Simulation summary

tetragonal MgCdTe2 in No. 115, biaxial ε_∥ = +3%, (001) plane / r2SCAN+D3(BJ) / calculated lowest direct bandgap: 1.872 eV
trigonal Hg2Mg4SeTe5 in No. 156, +1.6% strain along the [11-20] axis, no transverse cell relaxation / r2SCANh / calculated lowest direct bandgap: 0.717 eV
tetragonal Hg2Zn3S4Se in No. 119 / HSE06 / calculated lowest direct bandgap: 1.751 eV
half-Heusler ZrPdSn, biaxial ε_∥ = +2%, (111) plane / HSE06 / calculated lowest direct bandgap: 1.327 eV / strain-induced change in total energy: 12.49 meV per atom / average in-plane stress (tensile positive): 4.681 GPa
monoclinic C12H12Te4 in No. 12, at p = 4.5 GPa / mBEEF / calculated lowest direct bandgap: 0.481 eV
rhombohedral MgTe in No. 166, uniaxially strained by -3% along [11-20] / HSE06+D3(BJ) / calculated lowest direct bandgap: 3.046 eV [experimental value: unstrained MgTe (F-43m): band gap 3.6 eV]
tetragonal Bi2OS2 in No. 129 / DSH+SOC / calculated lowest direct bandgap: 0.558 eV [experimental value: optical gap 0.99 eV (from a Tauc plot that assumes a direct transition, at an unstated temperature, by diffuse reflectance, on a powder)]
trigonal W2SSe2Te in No. 156, +1.6% (0001) biaxial strain, out-of-plane dimension fixed / HSEsol / calculated lowest direct bandgap: 1.049 eV